{"formula": "Sr2LaTaN4", "sg": "Pmn21", "xc": "DFT (r2SCAN)", "remark": "signs depend on the cell's orientation", "electronic contribution to the Pockels coefficient r33 [pm/V]": 2.61, "electronic contribution to the Pockels coefficient r23 [pm/V]": -1.26, "electronic contribution to the Pockels coefficient r13 [pm/V]": -0.81, "electronic contribution to the Pockels coefficient r42 [pm/V]": -1.15, "electronic contribution to the Pockels coefficient r51 [pm/V]": -0.83}
{"formula": "TiPd12Sb3", "sg": "P4/mmm, No. 123", "xc": "DFT (r2SCAN)", "smallest palladium–palladium separation d_min [Å]": 2.73, "shortest Ti–Pd bond length [Å]": 2.73, "shortest Pd–Sb bond length [Å]": 2.82}
{"formula": "LaAuZn2Sn", "sg": "I4mm, No. 107", "case": "cell parameters taken from SrAuZn2Sn", "xc": "hybrid DFT (HSE06)", "calculated bandgap [eV]": 0.0}
{"formula": "Fe3IrP8", "sg": "P2/m, No. 10", "xc": "DFT (r2SCAN)", "Bader volume averaged over Fe sites [Å³]": 9.6, "Bader volume averaged over Ir sites [Å³]": 15.6, "Bader volume averaged over P sites [Å³]": 14.3}
{"formula": "Y6Pt5Au", "sg": "Cmmm, No. 65", "xc": "DFT (r2SCAN)", "D(E_F) with spin-orbit interaction [per eV per atom]": 0.55}
{"formula": "GaBAs2", "sg": "R3m, No. 160", "case": "external pressure of 5 GPa", "xc": "hybrid DFT (HSE06)", "lowest optical-branch frequency at the BZ center (negative for an imaginary mode) [1/cm]": 88.37}
{"formula": "La2Zn4Al3Si", "sg": "P-4m2", "xc": "DFT (r2SCAN)", "color coordinate L*": 82, "CIE a*": 0.00, "b* value": 1, "colour coordinate C* (CIELAB)": 1}
{"formula": "In2S3", "sg": "Fddd", "xc": "DFT (r2SCAN)", "bulk modulus B_0 [GPa]": 51, "observed": "In2S3 (I41/amd): bulk modulus 57 GPa (powder, 300 K, synchrotron X-ray diffraction in a diamond anvil cell)"}
{"formula": "CaSnTe2", "sg": "R-3m", "xc": "rSCAN", "remark": "doubtful: it includes the strain energy of another functional's geometry", "formation enthalpy [eV per atom]": -1.0}
{"formula": "Sn2SeS3", "sg": "R-3m", "xc": "r2SCAN+rVV10", "formation enthalpy [eV per atom]": -0.5}
{"formula": "Sr2Pt2In", "sg": "C2/c, No. 15", "case": "(11-1) face, top layer In, then Sr", "xc": "DFT (r2SCAN)", "work function Φ [eV]": 3.0}
{"formula": "GaVI4", "sg": "P2/m", "xc": "DFT (r2SCAN)", "mean-field transition temperature T_MF [K]": 329, "paramagnetic Curie–Weiss temperature [K]": 326, "magnon bandwidth [meV]": 120}
{"formula": "InBiV2O8", "sg": "P2/c, No. 13", "case": "(2+2) SL", "xc": "DFT (r2SCAN)", "photon energy at which the absorption coefficient reaches 10 μm⁻¹ [eV]": 2.724, "reflectivity at 589 nm [%]": 22.42, "refractive index at a wavelength of 589 nm": 2.799, "extinction coefficient at 589 nm": 0.000, "refractive index at a wavelength of 193 nm": 2.512}
{"formula": "BaMgS2", "sg": "Pmmn", "case": "electrons", "xc": "r2SCAN + SOC", "Seebeck coefficient at 300 K and a carrier concentration of 1e+18 cm⁻³ [μV K⁻¹]": -411, "Seebeck coefficient at 300 K and a carrier concentration of 1e+19 cm⁻³ [μV K⁻¹]": -220, "Seebeck coefficient at 300 K and a carrier concentration of 1e+20 cm⁻³ [μV K⁻¹]": -71}
{"formula": "Ca3AsN", "sg": "Pm-3m, No. 221", "xc": "DFT (r2SCAN)", "band gap pressure coefficient [meV/GPa]": -23.6, "calculated dE_g/d ln V [eV]": 1.57, "calculated logarithmic volume derivative of the minimum direct bandgap [eV]": 1.57, "bulk modulus under hydrostatic loading [GPa]": 66.4}
{"formula": "Zr3Au5", "sg": "P4/mmm", "xc": "DFT (r2SCAN)", "partial DOS of Zr 4d states at E_F per eV and Zr atom": 0.94, "partial DOS of Au 5d states at E_F per eV and Au atom": 0.083}